DFT results

Compound  Space group  System  Method  Remark  Result  experiment
N2H9InP2O8  Fdd2  hole-type charge carriers  r²SCAN with spin–orbit coupling  The holes are so heavy that they may hop rather than move in bands, which the calculation assumes  thermoelectric power at 900 K and a carrier density of 1e+18 cm⁻³ 838 μV/K; thermoelectric power at 900 K and a carrier density of 1e+19 cm⁻³ 640 μV/K; thermoelectric power at 900 K and a carrier density of 1e+20 cm⁻³ 441 μV/K; thermoelectric power at 900 K and a carrier density of 1e+21 cm⁻³ 241 μV/K  -
ZrCo6Sn6  P6/mmm  -  DFT-r2SCAN  -  Zr-site Vzz -0.28 ×10²¹ V/m²; EFG asymmetry parameter η at the Zr site 0.00; Zr quadrupolar coupling constant CQ (absolute value) 1.17 MHz; highest ν_NQR(Zr) 0.352 MHz; Co-site Vzz 5.89 ×10²¹ V/m²; EFG asymmetry parameter η at the Co site 0.63  -
(112) HfNiPtCu surface  I-4m2  HfNiPtCu-terminated, with HfNiPtCu beneath  DFT-r2SCAN  -  surface formation energy 1.99 J/m^2  -
Cs2Rb3KBr6  C2/m  -  r²SCAN+rVV10  -  density of states effective mass for electrons 0.38 mₑ; effective density of states at the conduction band edge at 300 K 5.9e+18 cm⁻³; splitting between the lowest and second-lowest conduction bands 0.80 eV; hole effective mass mh* 4.1 mₑ; mdh* 7.9 mₑ; effective density of states in the valence band at 300 K 5.5e+20 cm⁻³  -
Ba2Nb2O7  Cmc21  at 600 K  DFT-r2SCAN  -  lattice thermal conductivity along the a axis 2.6 W m⁻¹ K⁻¹; κL,b 1.0 W m⁻¹ K⁻¹; c-axis lattice thermal conductivity 1.3 W m⁻¹ K⁻¹  -
Y2Rh7P4  Pmn21  -  DFT-r2SCAN  -  per-atom electron population of the occupied Y(4d) states 2.1; DOS-weighted average of E − EF over occupied Y 4d states -2.99 eV; per-atom electron population of the occupied Rh(4d) states 8.3; DOS-weighted average of E − EF over occupied Rh 4d states -3.07 eV; per-atom electron population of the occupied P(3p) states 3.5; DOS-weighted average of E − EF over occupied P 3p states -5.17 eV  -
SrMgCu2Zn  Imm2  -  DFT-r2SCAN  -  per-atom electron population of the occupied Cu(3d) states 9.9; DOS-weighted average of E − EF over occupied Cu 3d states -2.94 eV; per-atom electron population of the occupied Zn(3d) states 10; DOS-weighted average of E − EF over occupied Zn 3d states -7.48 eV  -
HfCuAg2  Fm-3m  -  DFT-r2SCAN  -  formation energy per atom 0.12 eV atom⁻¹  -
Ba3InSe4Cl  I4/mcm  (112) surface  DFT-r2SCAN  -  surface formation energy 0.42 J/m^2  -
Hf2ON2  P21/m  -  DFT-r2SCAN  -  non-SOC r2SCAN band gap 1.58 eV  -
Fe2P-type Pd2Ge  -  -  DFT-r2SCAN  -  Re(ε) at 633 nm 6.1; absorptive part ε2 of the complex permittivity for 633 nm light 24  -
LaBO3  Cc  -  DFT-r2SCAN  -  G-modulus 40 GPa; Young's modulus (Y) 103 GPa  -
NbO2  P21/c  -  DFT-r2SCAN  -  closest Nb–O contact distance 1.97 Å  -
ScAlF6  Fm-3m  -  DFT-r2SCAN  has imaginary modes; without LO-TO splitting  highest phonon wavenumber at q = 0 (without LO–TO splitting) 686 cm^-1  -
BaSb2B2O7  R32  Co_Sb center  r²SCAN with HSE06 band edges  -  (+1/0) thermodynamic transition level below the conduction band edge 3.42 eV; (0/−1) thermodynamic transition level above the valence band edge 2.17 eV; (0/−1) thermodynamic transition level below the conduction band edge 1.42 eV  -
YSc3Rh2  Pmc21  -  DFT-r2SCAN  -  volume per atom 21.0 A^3/atom  -
AuZnBi  R-3m  -  r²SCAN+rVV10  -  monolayer strain on release from the crystal -1.4 %; interlayer spacing in the crystal 8.78 Å; distance of closest approach between atoms of different layers 3.46 Å  -
Sr2IrPtC2  Pmmm  -  DFT (LDA)  -  D(E) averaged from about 0.4 eV below to about 0.4 eV above EF 0.410 states/eV per atom  -
Ba2Ta2O7  Cmcm  -  DFT-HSE06  -  calculated minimum direct energy gap 4.50 eV; calculated density 7.61 g/cm3; energy above the lowest-energy combination of other phases 5 meV per atom  -
GdScS3  Pnma  -  HSEsol  -  a 7.008 Å; cell length b 9.409 Å; c-axis lattice parameter 6.340 Å  a = 7.036, b = 9.457, c = 6.383 Å (diffraction, on the paper's own axes)
Cs3ZnF5  I4/mcm  -  DFT-r2SCAN  -  per-atom electron population of the occupied Cs(5p) states 5.9; occupied Cs 5p band center relative to the valence band maximum -5.63 eV; per-atom electron population of the occupied Zn(3d) states 9.9; occupied Zn 3d band center relative to the valence band maximum -3.39 eV; per-atom electron population of the occupied F(2p) states 5.8; occupied F 2p band center relative to the valence band maximum -1.76 eV  -
Tm5OsTe4  C2/m  -  r²SCAN+rVV10  -  volume per atom 27.5 A^3/atom  -
Ta3Nb6Pt  P21/m  -  DFT-r2SCAN  -  closest Nb–Pt contact distance 2.71 Å; dNN(Nb–Nb) 2.75 Å; closest Ta–Nb contact distance 2.77 Å  -
melt-quenched amorphous 88.9SnO2-11.1In2O3 (mol%)  -  -  r²SCAN+rVV10  a learned potential made the glass  specific heat capacity in the harmonic approximation at 100 K 0.156 kJ/(kg K); specific heat capacity in the harmonic approximation at 150 K 0.233 kJ/(kg K); specific heat capacity in the harmonic approximation at 200 K 0.293 kJ/(kg K); specific heat capacity in the harmonic approximation at 250 K 0.338 kJ/(kg K); specific heat capacity in the harmonic approximation at 300 K 0.370 kJ/(kg K); specific heat capacity in the harmonic approximation at 400 K 0.412 kJ/(kg K)  -